Computed values

GaZn2PN4 (Pmn2_1, orthorhombic) by DFT (PBEsol) -> hole effective mass (harmonic mean over directions) 1.042 m0, Hill-averaged shear modulus GH 102.1 GPa, VRH-averaged elastic modulus E 260.5 GPa, highest phonon frequency at q = 0 for the cell used in the calculation 901.1 cm-1, polycrystalline Poisson's ratio ν (Hill average) 0.275, polycrystalline longitudinal elastic wave velocity vl 7.638 km/s
monoclinic NaSbS2, structure relaxed at the r²SCAN level by QSGW with the vertex -> calculated Eg 2.07 eV [measured: optical gap = 1.73 eV (at room temperature, by diffuse reflectance, on a powder)]
Pt4Ni3Ta (I4/mmm, tetragonal) by r2SCAN meta-GGA -> bulk modulus B 238 GPa
V2TaTiO6 (P1, triclinic) by r2SCAN+U -> single-crystal elastic constant C45 -0.9 GPa, single-crystal elastic constant C46 6.2 GPa, single-crystal elastic constant C56 22.4 GPa
HfPd2 (I4/mmm) by r2SCAN meta-GGA -> 400–700 nm absorption cross section per volume of a sphere in water in the small-particle limit 12 μm²/μm³, 700–1350 nm absorption cross section per volume of a sphere in water in the small-particle limit 9.0 μm²/μm³
Cu as an interstitial at the interface of SiO2 on Si(001), graded model, 0.84×10¹⁴ per cm² by r2SCAN meta-GGA (remark: an idealized interface; this method failed its lab check) -> ΔE_seg (bulk Si → interface) 0.02 eV
ZnCdMg6O8 (P4/mmm, tetragonal), vacant Mg site (Va_Mg), 1a (0, 0, 0) by HSE06 hybrid DFT -> acceptor level (1−/0) above Ev 0.04 eV, acceptor level (1−/0) below Ec 2.92 eV, double acceptor level (2−/1−) above Ev 0.17 eV, double acceptor level (2−/1−) below Ec 2.79 eV
La2Sr3Sb4 (Pc, monoclinic) by HSE06 hybrid DFT -> calculated Eg 0.63 eV